Ba2CoAuN (P4/mmm); rSCAN; density of states within about 0.2 eV of the Fermi energy: 0.449 states/eV per atom
Sr2In6Sn (P-3m1); r2SCAN (remark: doubtful); density of states within about 0.2 eV of the Fermi energy: 0.434 states/eV per atom
NaCl-type InP; BLYP; density of states within about 0.2 eV of the Fermi energy: 0.680 states/eV per atom; ⟨vF⟩: 6.513 10⁵ m/s; G_Hill: 28.61 GPa; VRH Young's modulus: 72.99 GPa; elastic stiffness constant C11: 103.8 GPa; elastic stiffness constant C12: 29.40 GPa; vs experimental value: InP (F-43m): shear modulus 33 GPa, Young's modulus 89 GPa
hexagonal ZrO; HSE12s; density of states within about 0.2 eV of the Fermi energy: 0.021 states/eV per atom
ScZr7(100) (Immm), 7.8 Å thick film; PBEsol; density of states within about 0.2 eV of the Fermi energy: 1.392 states/eV per atom
Heusler ScCo2Sn, under biaxial strain of +3% in the (001) plane; LDA (VWN); density of states within about 0.2 eV of the Fermi energy: 0.536 states/eV per atom; ⟨vF⟩: 3.179 10⁵ m/s; spin polarisation near the Fermi level: 49.42 %; maximum site-projected spin moment: 0.615 μB; vs experimental value: unstrained ScCo2Sn (Fm-3m): ordered moment 0.55 μB (for Co, magnetization at 5 K)
Mo2CP (P63/mmc), constrained to the V2CP lattice; LDA (remark: doubtful); density of states within about 0.2 eV of the Fermi energy: 0.538 states/eV per atom
VAu (P4/nmm), constrained to the TiAu lattice; r2SCAN+SOC; density of states within about 0.2 eV of the Fermi energy: 0.694 states/eV per atom; maximum site-projected spin moment: 0.942 μB; largest magnitude of the atomic orbital moment μL: 0.002 μB